Hf6CuIn2 (#189) by r2SCAN => volume 21 Å³/atom
ScZnAl2 (#40) by r2SCAN => volume 17 Å³/atom
FeRh12Ir3 (#123) by r2SCAN => volume 14 Å³/atom
ZnIn2SnP4 (#121) by r²SCAN+rVV10 => volume 24 Å³/atom
Y3PdAl3Ge2 (#189) by r2SCAN => volume 20 Å³/atom
EuZnGeS4 (Fddd) by r2SCAN => volume 23 Å³/atom [measured: volume = 23.04 Å³/atom (296 K, diffraction)]
In3GaAlP5 (#8), under 4 GPa pressure by rev-vdW-DF2 => volume 23 Å³/atom
Rh2MoO6 (#136) by r2SCAN => volume 11 Å³/atom [measured: volume = 10.68 Å³/atom (diffraction)]
VCo3Pd2 (#12) by PBEsol => volume 12 Å³/atom
Lu(TeO3)Br (Pnma) by r2SCAN => volume 20 Å³/atom
Zr2SSe2Te (#8), -1.5% uniaxial deformation along [010] by HSE06+D3(BJ) => volume 24 Å³/atom
CuAlGe2P4 (#121) by HSE06+D3 => volume 19 Å³/atom
K3AuGe4 (#59) by PET-OMat-S+D3(BJ) (machine-learned potential) => volume 29 Å³/atom [measured: volume = 30.13 Å³/atom (diffraction)]
SrBi2O4 (#12), under 1 GPa pressure by r²SCAN+D3(BJ) => volume 17 Å³/atom
TaNbRu (#107) by r²SCAN+SOC => volume 17 Å³/atom
LaAuGe (#187) by optB86b-vdW+U => volume 24 Å³/atom [measured: LaAuGe (P63mc): volume = 23.45 Å³/atom (diffraction)]
RbNaLiNiO2 (I-4m2) by r2SCAN => volume 15 Å³/atom
Nd3Ni13B2 (#191) by rVV10 => volume 14 Å³/atom [measured: volume = 13.14 Å³/atom (diffraction)]
ScMoFe (#74) by r2SCAN => volume 16 Å³/atom
Ca2Au7Zn12 (P-3) by r2SCAN => volume 18 Å³/atom
Mg4ZnCd3In4 (#215) by HSEsol => volume 24 Å³/atom
Cs4Tl4Te4SeS (#2), -1.5% equibiaxial strain in (001) by PBEsol => volume 40 Å³/atom
Hf2ZrTaSi2 (#42) by HSE06 => volume 18 Å³/atom
Ca2Ir3O8 (#166) by r2SCAN => volume 13 Å³/atom
Ga2Al2Sb2O9 (#55) by r2SCAN => volume 12 Å³/atom
ScxTa1−xCoGe (x = 0.25) (#62), random substitutional alloy by r2SCAN => volume 14 Å³/atom
FeCo4Ni4 (#164) by r2SCAN => volume 11 Å³/atom
Ca3LaGe2 (#26) by r2SCAN => volume 29 Å³/atom
Al2SbBi (#115) by PET-OMat-S (machine-learned potential) => volume 32 Å³/atom
HfTi5Ge4 (#83) by PET-OMat-S (machine-learned potential) => volume 17 Å³/atom
Lu2IrCo (#123) by revTPSS (remark: doubtful: the cell may not be fully relaxed) => volume 16 Å³/atom
AlSi6 (#166) by r2SCAN => volume 20 Å³/atom